First-principles data

compound  symmetry  system  experiment  functional  remark  result
MoCo₂Cu  I4/mmm  -  -  r2SCAN meta-GGA  -  theoretical energy gap 0.00 eV
RbAgPu₂S₄  Cmcm  -  -  r²SCAN+rVV10  -  opposite-spin valence band edge below the VBM 1.37 eV; CBM offset between the two spin channels 0.95 eV
MnCo3  Pm-3m  -  Co0.75Mn0.25 (alloy, Fm-3m): saturation moment per atom 0.5 μB (magnetisation)  r2SCAN meta-GGA  -  net magnetization 2.24 T; P(EF) -61 %
Sr4Rh3O10  I4/mmm  -  -  r2SCAN meta-GGA  -  strontium 4d density of states at the Fermi energy per eV per strontium atom 0.079; rhodium 4d density of states at the Fermi energy per eV per rhodium atom 1.69; oxygen 2p density of states at the Fermi energy per eV per oxygen atom 0.38
BaCa₂MgAg₄  R3̄m  -  -  r2SCAN meta-GGA  -  barium 5d density of states at the Fermi energy per eV per barium atom 0.98; calcium 3d density of states at the Fermi energy per eV per calcium atom 0.56; silver 4d density of states at the Fermi energy per eV per silver atom 0.024
Mn₃SiC  Cmcm  -  -  r2SCAN meta-GGA  -  formation energy -0.23 eV/atom
TiSn4O10  P-1  -  -  r2SCAN meta-GGA  -  κ_lat along the a axis at room temperature from the phonon Boltzmann equation in r2SCAN 17.71 W m⁻¹ K⁻¹; r2SCAN lattice thermal conductivity κL in the b direction at room temperature from the phonon Boltzmann equation 19.89 W m⁻¹ K⁻¹; lattice thermal conductivity along the c axis at room temperature (BTE, r2SCAN) 19.63 W m⁻¹ K⁻¹; phonon mean free path at which the normalized cumulative κL reaches 0.5 (BTE with r2SCAN, T = 300 K) 81.4 nm; isotropic average of the lattice thermal conductivity tensor at room temperature without isotopic disorder (phonon Boltzmann equation, r2SCAN meta-GGA) 19.75 W m⁻¹ K⁻¹; fractional four-phonon contribution to the inverse lifetime of heat-carrying phonons at room temperature from Boltzmann transport theory at the r2SCAN level 3.6 %
Mo₃O₃N  P6₃/m  gap: HSE06, wavelength: 193, period: 100, width: 30, height: 150  -  PBEsol, with independent particles  -  refractive index n of the film at 193 nm 2.36; extinction coefficient κ of the film at a wavelength of 193 nm 1.43
SrYBiSe4  P2/m  -  -  r²SCAN+rVV10  -  shear modulus 26 GPa; modulus of elasticity in tension 66 GPa
WIrCoCu  F4̄3m  at 4 GPa  -  HSE06 hybrid DFT  -  theoretical energy gap 0.00 eV
PdPt₆Cu₅  P2/m  -  -  r2SCAN meta-GGA  -  colour parameter L* 86; CIELAB red-green coordinate a* 0.00; CIELAB b* (+ yellow, − blue) 7; chroma C* 7
BaLa₂ZnO₅  I4/mcm  Li_Zn  -  r²SCAN with HSE06 band edges  -  zero-phonon transition energy for electron capture by the q = 0 defect 3.99 eV; lattice relaxation energy for electron capture by the 0 charge state 1.22 eV; average phonon energy for electron capture in charge state 0 54 meV; lower-bound estimate of the Huang–Rhys parameter S for electron trapping in charge state 0 22.5; classical CC-diagram barrier to nonradiative electron trapping by a defect of charge 0 1.58 eV; peak emission energy Eem for electron capture at charge 0 (if radiative) 2.77 eV
Ta₂NbFe₉  R3̄m  -  -  r2SCAN meta-GGA  -  log-log slope of magnetic moment versus volume 1.38; incompressibility K 176 GPa
GdNi2GeSi  I4mm  -  -  r2SCAN meta-GGA  -  density of states at the Fermi level 0.66 per eV per atom
AuZn/Ge(110) interface  -  -  -  r2SCAN meta-GGA  -  interfacial energy per unit area (γ_int) 0.70 J/m2
HoFeO₃ perovskite  -  at 300 K  -  r²SCAN+U  -  median mean free path Λ of thermal energy carriers 53 nm; median vg (heat carriers) 2.9 km s⁻¹; median lifetime of heat-carrying phonons 15 ps
ThNi₂Ge₂  I4/mmm  (103) facet  -  RPBE  -  DFT-RPBE adsorption energy Ead of molecularly adsorbed N₂ -0.15 eV
Ta₂Nb₄C₃P₃  C2/c  -  -  r2SCAN meta-GGA  -  N(EF) with SOC 0.32 per eV per atom; E_coh with spin-orbit coupling 6.99 eV/atom
NdP5  P21/m  (100) surface, ending in Nd over 3 P, from the bulk band edges  -  HSE06 hybrid DFT  4f levels left out  VBM depth below vacuum 4.14 eV
Gd₂MoO₆  C2/c  -  -  r2SCAN meta-GGA  the magnetic order is undecided  magnetization M 0.00 Bohr magnetons per atom
Fr₂SeBr₄  I4/mmm  -  -  r²SCAN+rVV10  -  francium electric field gradient (Vzz) -10.2 ×10²¹ V/m²; electric field gradient asymmetry η at the francium nucleus 0.00; selenium electric field gradient (Vzz) -100 ×10²¹ V/m²; electric field gradient asymmetry η at the selenium nucleus 0.00; bromine electric field gradient (Vzz) 39.3 ×10²¹ V/m²; electric field gradient asymmetry η at the bromine nucleus 0.01
CaOF  C2/m  +1.2% biaxial strain in the (001) plane  -  DFT-LDA  doubtful  hole effective mass (harmonic mean over directions) 7.131 m0
LaCo4Ru  Cmmm  double counting: fixed, bands: r2scan, kelvin: 600  -  r²SCAN+DMFT at 600 K with a fixed double counting  -  magnetic-ion contribution to the states at the poorer edge of the DMFT gap (0 if there is no gap or a wide band sets it) 0.00 %
Ba₃P₃O₁₀Cl  Pca2₁  -  volume 16.64 Å³/atom (293 K, diffraction)  DFT-LDA  -  mean atomic volume 15.7 Å3/atom
glassy S₅₀Sb₅₀  -  -  -  r²SCAN with HSE06's shift  a learned potential made the glass; this method failed a lab check: Tauc gap, between like materials  theoretical Eg (Tauc) 1.135 eV
Sr₂BiAlSe₅  Cmc2₁  -  -  r²SCAN+rVV10  -  hole eff. mass (a direction) 0.58 m0; mh* (∥ c) 0.76 m0; hole effective mass along [010] 2.1 m0
ZnInGaO₄  Cmcm  Mg_In, in the growth that favours it most  -  r²SCAN with HSE06 band edges  further charges may be stable  energy of formation for net charge +1 with the electron chemical potential at the VBM 1.49 eV; energy of formation for net charge -1 with the electron chemical potential at the VBM 2.31 eV
Yb₃Co  Pnma  (100) facet, 3.6 Å film  -  r²SCAN+rVV10  -  electronic density of states near the Fermi level (within about 0.2 eV) 4.153 states/eV per atom; spin polarisation in the vicinity of the Fermi level -62.59 %; largest on-site spin moment 1.445 μ_B
InP  -  Ge migration by the vacancy mechanism, zinc-blende, on In's site, paired with a vacancy of In, charge -2  -  RPA+ on HSE06's orbitals  this method missed its lab check  activation energy for 3D migration 2.67 eV
P₂O₃  P2₁  (104) facet  -  r²SCAN+rVV10  -  surface energy 0.77 J/m2
BaEuFe₂O₅  P4/mmm  -  -  r2SCAN meta-GGA  -  compression modulus 141 GPa
Ba2(BO3)Br  P-3m1  at 600 K  -  r2SCAN meta-GGA  -  median mean free path Λ of thermal energy carriers 11 nm; median vg (heat carriers) 1.9 km s⁻¹; median lifetime of heat-carrying phonons 4.7 ps